We ran DFT-r2SCAN on Ti2PtZn (I4/mmm) and found that its calculated band-gap energy (incl. SOC) is 0.00 eV. We ran DFT-HSE06 on BiRh2Se2 (P21/m) and found that its calculated band-gap energy (incl. SOC) is 0.00 eV. When Ba2NiPt3Sn4 (P-4m2) is calculated with DFT-r2SCAN, the calculated band-gap energy (incl. SOC) is 0.00 eV. We ran DFT-r2SCAN on Y2CSb (P63/mmc) and found that its calculated band-gap energy (incl. SOC) is 0.00 eV. When Mg2PtIrO8 (Cmmm) is calculated with DFT-r2SCAN, the calculated band-gap energy (incl. SOC) is 0.00 eV. When TiTaP2 (P-3m1) is calculated with DFT-r2SCAN, the calculated band-gap energy (incl. SOC) is 0.00 eV. When a configurationally random alloy of SnTe0.1Se0.9 (Pnma) is calculated with DFT-HSE06, the calculated band-gap energy (incl. SOC) is 0.99 eV and the calculated min. direct gap is 1.33 eV. When undoped SnSe0.9Te0.1 (alloy, Pnma) is measured, the band gap is 0.76 eV (95% dense, UV-Vis-NIR reflectance). We ran DFT-r2SCAN on IrB3 (P63/mmc) and found that its calculated band-gap energy (incl. SOC) is 0.00 eV. We ran r2SCAN+rVV10 on Zr2NbTe4 (C2/m) and found that its calculated band-gap energy (incl. SOC) is 0.00 eV. When a configurationally random alloy of AgAlTeS (I-42d) is calculated with DFT-HSE06, the calculated band-gap energy (incl. SOC) is 1.92 eV. We ran DFT-r2SCAN on K4CdPu3O12 (Im-3m) and found that its calculated band-gap energy (incl. SOC) is 0.12 eV. When YTaC2 (R-3m) is calculated with DFT-r2SCAN, the calculated band-gap energy (incl. SOC) is 0.00 eV. We ran DFT-r2SCAN on VCoRuIr (Pmmm) and found that its calculated band-gap energy (incl. SOC) is 0.00 eV. When TaNi15Sb4 (P4/mmm) is calculated with DFT-r2SCAN, the calculated band-gap energy (incl. SOC) is 0.00 eV. When a random alloy of Y2.167In3.833WO12 (R-3) is calculated with DFT-HSE06, the calculated band-gap energy (incl. SOC) is 4.13 eV. When YAgAu2Ga2 (P-3m1) is calculated with DFT-r2SCAN, the calculated band-gap energy (incl. SOC) is 0.00 eV.